Computed values

SnIn10S14 in No. 6 by DFT (r2SCAN) => net magnetic moment μ 0.00 μ_B/atom
MgAs2O6 in No. 162 by r²SCAN+U => net magnetic moment μ 0.00 μ_B/atom
Al2ZnSe4 in No. 121, -2% (110) biaxial strain by DFT (r2SCAN) => mean atomic volume 23.3 Å^3/atom; vs measured: unstrained Al2ZnSe4 (I-4): volume = 23.58 Å³/atom (diffraction)
Zr10Ga3Bi3 in P-62m, (10-10) surface by DFT (r2SCAN) => work function φ 4.15 eV
Ti3Rh2In3 in P-62m by DFT (r2SCAN) => rms electron speed at E_F 0.33 ×10⁶ m/s, N_↑(E_F) + N_↓(E_F) 0.39 per eV per atom, total e–ph coupling constant 0.28, electron-phonon coupling parameter for transport 0.30, phonon energy ħω where cumulative λ_tr(ω) reaches λ_tr/2 19 meV, median phonon energy weighted by contribution to the resistivity at 77 K 16 meV
Ti8C3N2 in No. 12 by DFT (r2SCAN) => bare plasma frequency ω_pl 2.66 eV, root mean square (RMS) electron velocity on the Fermi surface 2.69 ×10⁵ m/s, interconnect figure of merit ρλ 20.0 ×10⁻¹⁶ Ω m², ω_p,min 2.07 eV, largest intraband plasma frequency 3.13 eV, ρλ product along the best axis 14.9 ×10⁻¹⁶ Ω m²
Re2CuAgO8 in No. 12 by r²SCAN+rVV10 => energy above the convex hull 94 meV/atom, cohesion energy 5.20 eV per atom, mass per unit volume 6.10 g/cc, heat of formation with spin-orbit effects included -1.343 eV per atom
Ca5Bi6O8Cl12 in Immm by phonons at Γ and the response to a field (r²SCAN+rVV10) => static dielectric constant ε_s (AMSET input) 18.1, effective POP energy 28 meV
fluorite-type CaF2, diffusion of interstitial sulfur, charge state +2 by DFT (r2SCAN) => E_mig for 3D diffusion 1.09 eV
C8H2I4O4 in No. 12 by rVV10 => electron effective mass m* 0.91 mₑ
Rb2Sr2US6 in C2/m by r²SCAN+rVV10 => mean atomic volume 31.4 Å^3/atom
Li2AlH5 in P4/mmm by DFT (r2SCAN) => electron effective mass m* 0.64 mₑ
PdCs2I2Br4 in No. 139 by r²SCAN+rVV10 => energy above the convex hull 0.0 meV/atom, cohesion energy 2.77 eV per atom, mass per unit volume 4.99 g/cc, heat of formation with spin-orbit effects included -1.118 eV per atom
SnSr4Te5 in No. 166 by DFT (r2SCAN) => frequency of the lowest Γ-point optical mode (negative values denote imaginary frequencies) 32.39 cm-1
Rb2V2Br3Cl3 in Pm by DFT (r2SCAN) (remark: not the ground state; doubtful: two programs disagree under PBEsol) => mean interatomic distance between chlorine and its 2 nearest neighbouring atoms 2.484 Å
Ho4Si2O7S3 in No. 141 by DFT (r2SCAN) (remark: 4f levels left out) => energy above the convex hull 0.0 meV/atom, mass per unit volume 6.73 g/cc; vs measured: density = 6.659 g/cm³ (tetragonal, from X-ray lattice parameters)
Bi2In3La in No. 15, (001) slab, slab thickness = 4.6 Å by WC (remark: doubtful: it includes the strain energy of another functional's geometry) => E_surf 0.58 J/m^2
P2TeS6 in No. 146 by r²SCAN+rVV10 => elastic stiffness constant C11 60.0 GPa, elastic stiffness constant C12 27.3 GPa, elastic stiffness constant C13 4.5 GPa, elastic stiffness constant C33 27.2 GPa, elastic stiffness constant C44 6.7 GPa, elastic stiffness constant C14 -0.8 GPa
Tl2SeF in No. 129 by r²SCAN+rVV10 => NN Tl–F separation 2.50 Å, NN Tl–Se separation 2.91 Å
MgAg2GeS4 in No. 82 by DFT (r2SCAN) => average Bader volume per Ag atom 22.3 Å³, average Bader volume per Mg atom 6.4 Å³, average Bader volume per Ge atom 13.0 Å³, average Bader volume per S atom 28.7 Å³
AlPtCoTi in No. 93 by MACE-MPA-0 (machine-learned potential) => mean atomic volume 14.0 Å^3/atom
ScZn on top of InAlAs2(001) by DFT (r2SCAN) => interfacial energy per unit area (γ_int) -0.46 J/m^2
Ir5La in No. 191 by r²SCAN, from the optical spectrum => plasma frequency of the conduction electrons 5.30 eV
CaPF7 in No. 2, neutral phosphorus vacancy, in the phosphorus-rich limit by DFT (r2SCAN) => defect formation enthalpy ΔH_f 18.69 eV
MoPt2-type CrNi2 in Immm by DFT (r2SCAN) (remark: metallic, and in good metals electrons carry most of the heat) => bulk-to-shear modulus ratio 1.75, longitudinal speed of sound 6.16 km s⁻¹, speed of sound (transverse waves) 3.51 km s⁻¹, average speed of sound 3.90 km s⁻¹, characteristic Debye temperature Θ 520 K, amorphous limit of the lattice thermal conductivity 1.5 W/m·K
Cs3AlSb2 in Ibam by r²SCAN+rVV10 => electron DOS effective mass 0.24 mₑ, effective density of states in the conduction band at room temperature 2.9e+18 cm⁻³, energy separation between the two lowest conduction bands 0.58 eV, hole effective mass 0.87 mₑ, hole DOS mass m_dh 1.5 mₑ, effective density of states in the valence band at room temperature 4.7e+19 cm⁻³
L12 Co3Ta, copper-for-tantalum substitution, 1 in every 8 substituted by DFT (r2SCAN) => substitution energy 1.01 eV
Mo4V2Nb5 in No. 12 by DFT (r2SCAN) => volume-specific absorption cross-section σ_abs/V of a small sphere in H₂O (400–700 nm) 11 μm²/μm³, volume-specific absorption cross-section σ_abs/V of a small sphere in H₂O (700–1350 nm) 3.8 μm²/μm³
GaAgTeS in No. 9 by HSE06 + SOC => S (undoped, τ ∝ 1/DOS, 900 K) -880 uV/K
AgSrSeF in No. 129, holes by r²SCAN + SOC => peak thermoelectric power factor per relaxation time at room temperature for a thermopower magnitude of 100 μV/K or more 7.9 ×10¹⁰ W/(m K² s)
Hg5SeS4 in No. 156 by r²SCAN+rVV10 => average Bader volume per Hg atom 25.6 Å³, average Bader volume per Se atom 29.6 Å³, average Bader volume per S atom 26.3 Å³
amorphous Ga40O60, cadmium-for-gallium substitution, mean across sites by hybrid DFT (HSE06) (remark: this method failed its lab check; a learned potential made the glass) => (0/-) thermodynamic transition level above the valence band edge 1.24 eV, (0/-) thermodynamic transition level below the conduction band edge 2.51 eV